First-principles data

evGW0@r2SCAN gives As2Ga4GeSe (space group I-42m, tetragonal) a calculated band gap of 1.4 eV.

r²SCAN gives CsSb2Zn2 (space group I4/mmm, tetragonal) a calculated band gap of 0.0 eV.

HSE06 gives Ba2GeTe4 (space group Ama2, orthorhombic) a calculated band gap of 1.3 eV.

HSE06 gives H7Mg2Rb3 (space group I4/mmm, tetragonal) a calculated band gap of 4.2 eV.

HISS gives Cu2GeS2Te2Zn (space group Fmm2, orthorhombic) (at 4 GPa) a calculated band gap of 0.9 eV.

r2SCAN+rVV10 predicts that Mo2Se2Te4W (space group P3m1, trigonal) (-2% biaxial strain in the (0001) plane) has a calculated band gap of 0.8 eV.

HSE06 gives Mo2SSe2Te3W (space group Cm, monoclinic) a calculated band gap of 1.4 eV.

ωB97X predicts that Cd2HgTe6Zn3 (space group P3m1, trigonal) has a calculated band gap of 5.3 eV.

r2SCAN+U predicts that CrP2O6 (space group C2/c) has a calculated band gap of 2.3 eV.

When I3PbTl (Cmcm) is measured, the band gap is 2.25 eV (single crystal). HISS gives I3PbTl (space group Cmcm, orthorhombic) (on the r2SCAN+rVV10 structure) a calculated band gap of 3.0 eV.

MN15-L predicts that ScGa2AlN4 (space group P-4m2) has a calculated band gap of 2.7 eV.

PBEsol0 gives AlGeP (space group P3m1, trigonal) a calculated band gap of 1.9 eV.